compound	space group	case	theory	remark	result	experiment
R-3m Bi4Se3(0001) on Fm-3m Cu(111)	-	-	r²SCAN+rVV10	-	work of separation 1.23 J/m²; shortest distance across 2.82 Å; contact potential -0.353 eV	-
TiAuAl	F-43m	-	PBEsol+DMFT	-	theoretical band gap 0.6 eV	-
Tutton salt K2Cu(SeO4)2·6H2O	-	-	r²SCAN shifted to the HSE06 gap	-	refractive index at long wavelengths 1.50; electronic permittivity 2.26; refractive index at 589 nm 1.51; birefringence at long wavelengths 0.012; birefringence at 589 nm 0.013; Abbe number 82	size of the birefringence 0.0248 (monoclinic Tutton's salt, single crystal, at 589 nm)
BaTeF6	P21/c	-	DFT (r2SCAN)	-	bulk over shear modulus 1.84; longitudinal sound speed 3.44 km/s; transverse sound speed 1.93 km/s; mean sound speed 2.15 km/s; Debye temperature 255 K; minimum lattice thermal conductivity 0.64 W/(m K)	-
hexagonal La(0001) grown on cubic CsPbF3(110)	-	-	r²SCAN+rVV10	this method failed a lab check: work of separation	work of separation 1.97 J/m²	-
CmFePO	P4/nmm	-	DFT (r2SCAN)	-	quadrupole coupling size (O) 0.736 MHz; highest NQR line (O) 0.208 MHz	-
Hf3Pt12Au	P4/mmm	-	DFT (r2SCAN)	-	nearest neighbours (Hf–Pt) 2.75 Å; nearest neighbours (Pt–Pt) 2.81 Å; nearest neighbours (Pt–Au) 2.83 Å	-
Ca4Ag3Ga	P4/mmm	-	DFT (r2SCAN)	-	interband ε2 (0.5 eV) 60; interband ε2 (0.75 eV) 30; interband ε2 (1 eV) 14; interband ε2 (1.25 eV) 7.7; interband ε2 (1.5 eV) 8.0; interband ε2 (2 eV) 6.6	-
Rb2AgNbS4	Fddd	p-type transport	HSE06+SOC	-	highest power factor over relaxation time (300 K) 12 ×10¹⁰ W/(m K² s); highest power factor over relaxation time (600 K) 27 ×10¹⁰ W/(m K² s); highest power factor over relaxation time (900 K) 38 ×10¹⁰ W/(m K² s)	-
Ba5CrN5	C2/m	Cs at the Ba position (Cs_Ba) (site 2 of 4), 1 in 20	optPBE-vdW	-	net spin moment of the cell 0.998 μB; largest spin moment on one atom 0.026 μB	-
Zr8S3	C2/m	-	DFT (r2SCAN)	-	magnetisation 0.015 T; spin polarisation at Fermi level -2 %	-
NaLaSi2Te2O12	P312	-	r²SCAN+rVV10	-	shear modulus 57 GPa; Young's modulus 144 GPa	-
V6GaSi (110) surface	Pm-3	half a plane of V termination above 2 V and GaSi	DFT (r2SCAN)	-	outer atoms move out from slab middle (V) -0.24 Å	-
Tl3CeNp3S8	R-3m	-	r²SCAN+rVV10	-	magnetisation 0.33 T; spin polarisation at Fermi level 100 %	-
calcite-type InBO3	R-3c	-	r²SCAN+rVV10, averaged at 300 K	-	mean hole mass 1.73 mₑ	-
yttrium orthotantalate	I41md	-	rMS-RPBEl	doubtful: it includes the strain energy of another functional's geometry	formation energy -3.0 eV per atom	YTaO4 (M' monoclinic, P2/c): formation enthalpy -2067 kJ/mol (powder, 298 K, oxide melt solution calorimetry with literature oxide enthalpies)
In2AlSb3	I-4m2	-	r²SCAN+rVV10	-	formation energy -0.2 eV per atom	-
amorphous Al51La34Ta15 oxide	-	-	r²SCAN with HSE06's shift	a learned potential made the glass	theoretical Tauc gap 5.40 eV; refractive index at 633 nm 1.886	-
Li2CdSiS4	Pmn21	-	hybrid DFT (HSE06)	-	theoretical band gap 3.9 eV	band gap 3.76 eV (orthorhombic)
tetragonal LaVO4	I41/amd	-	DFT (r2SCAN)	-	strongest Raman line 375 cm-1; strongest Raman line percent of area 26; strongest Raman line efficiency 290 ×10⁻⁹ per cm per sr; total Raman efficiency 1100 ×10⁻⁹ per cm per sr; mean electronic permittivity 3.91	-
Y8CuAg2	C2/m	-	DFT (r2SCAN)	-	magnetisation 0.025 T; spin polarisation at Fermi level 4 %	-
SrMg5Pd2	Immm	-	DFT (r2SCAN)	-	volume 23 Å³ per atom	-
Ag6Zn2Ga	C2/c	-	DFT (r2SCAN)	-	field gradient Vzz (Zn) 0.88 ×10²¹ V/m²; field gradient's asymmetry (Zn) 0.28; quadrupole coupling size (Zn) 2.59 MHz; highest NQR line (Zn) 0.765 MHz; field gradient Vzz (Ga) -1.39 ×10²¹ V/m²; field gradient's asymmetry (Ga) 0.51	-
CsYSe4	P4/nbm	-	r²SCAN+rVV10	-	mean Bader basin volume (Cs) 38.5 Å³; mean Bader basin volume (Y) 15.0 Å³; mean Bader basin volume (Se) 30.1 Å³	-